Computed values

Within PET-OMAD-S (machine-learned potential), orthorhombic tin monosulfide (SnS) (space group Pnma, orthorhombic) (at 1.5 GPa) is found to have a wavenumber of the lowest-lying optical phonon at the Brillouin zone centre (negative if imaginary) of 36.59 1/cm, a linear CTE α_avg (300 K) of 13.16 ppm/K, an average Grüneisen parameter at 300 K of 1.123, a heat capacity at 300 K under constant pressure of 48.12 J/(mol K) and a S(298.15 K) of 76.70 J/(mol K). As measured, SnS (Pnma) at ambient pressure has a heat capacity of 49.26 J/(mol K) (298 K) and a standard entropy of 77 J/(mol K) (298.15 K, evaluated compilation). As measured, SnS (α, Pnma) at ambient pressure has a linear thermal expansion coefficient of 14.1 10⁻⁶/K (300 K, average over axes).
gamma-yttrium disilicate (Y2Si2O7) was studied in DFT (r2SCAN), where its 300 K volume equals 12.97 Å³/atom, its ρ(300 K) equals 4.03 g/cm^3, its bulk modulus K0 in the static approximation equals 142 GPa, its bulk modulus B at 0 K equals 140 GPa, its bulk modulus B at 300 K equals 139 GPa and its constant-pressure heat capacity at 300 K equals 188 J/(mol K). Experiment gives it a density of 4.04 g/cm³ (γ, theoretical density) and a bulk modulus of 112 GPa (γ, ceramic). Experiment gives Y2Si2O7 (C2/m) a volume of 12.91 Å³/atom (100 K, diffraction).